First-principles data

With DFT-r2SCAN, we obtain for MgAu2F8 (P21/c) an enthalpy of formation of -1.92 eV/atom. With DFT-r2SCAN, we obtain for BaH2TeO2F4 (Pmn21) a static relative permittivity of 10.4. With DFT-r2SCAN, we obtain for Sr3Ir2C (C2/c) a Sr-4d N(EF) per eV per Sr atom of 0.35, an Ir-5d N(EF) per eV per Ir atom of 0.36 and a C-2p N(EF) per eV per C atom of 0.46. Calculations on C32H22F2N6NiS4 (No. 2) with r2SCAN+rVV10 yield a Ni-site Vzz of -15.1 ×10²¹ V/m², an EFG asymmetry parameter η at the Ni site of 0.15, a magnitude of e²qQ/h at the Ni site of 59.2 MHz, a position of the highest-frequency peak in the nickel NQR spectrum of 29.7 MHz, a F-site Vzz of 27.4 ×10²¹ V/m² and an EFG asymmetry parameter η at the F site of 0.20. With r2SCAN+rVV10, we obtain for SnGe3I8 (R-3m) a volume of 37.1 A^3/atom. With DFT-r2SCAN, we obtain for La2MgIn8(100) surface (No. 123) (top layer La2MgIn3, then 5 In) an electron work function of 3.30 eV. With optPBE-vdW, we obtain for TiWCo5NiAl4 (Pmmm) (remark: doubtful: it includes the strain energy of another functional's geometry) an enthalpy of formation of -0.41 eV/atom. Calculations on rutile-type WO2 (-0.5% (100) biaxial strain) with DFT-HSE06 yield a calculated bandgap energy of 0.00 eV. With DFT-r2SCAN, we obtain for monoclinic HfO2 a static relative permittivity of 17.7. Measurements on it find a static permittivity of 18 (monoclinic, 298 K, approximate). With DFT-r2SCAN, we obtain for lithium deposited on β-Ga2O3 (010) a specific interfacial energy of -3.92 J/m2. Calculations on UO3 (No. 19) with DFT-r2SCAN yield an elastic stiffness constant C11 of 163 GPa, an elastic stiffness constant C12 of 74.4 GPa, an elastic stiffness constant C13 of 55.8 GPa, an elastic stiffness constant C22 of 138 GPa, an elastic stiffness constant C23 of 51.1 GPa and an elastic stiffness constant C33 of 134 GPa. With r2SCAN+rVV10 with HSE06 band edges, we obtain for a MAX-phase Zr2InN (0001)/orthorhombic bismuth metasilicate (100) stack (remark: this method failed a lab check: a barrier's change between two metals on one substrate) a Schottky barrier to the valence band of 2.41 eV. With DFT-r2SCAN, we obtain for Ba2NiZn4 (No. 139) a bulk resistivity times mean free path along the axis where the product is largest of 30.2 ×10⁻¹⁶ Ω m². With DFT-HSE06, we obtain for Nb2TaIr (No. 131) a calculated bandgap energy of 0.00 eV. Calculations on BaMnSbSe4 (No. 12) with DFT-r2SCAN yield an enthalpy of formation of -1.05 eV/atom. With rVV10, we obtain for C4H10NO5Re (No. 29) (at 0.5 GPa) a volume of 9.0 A^3/atom. Measurements on C4H10NO5Re (Pca21) at ambient pressure find a volume of 9.40 Å³/atom (100 K, diffraction).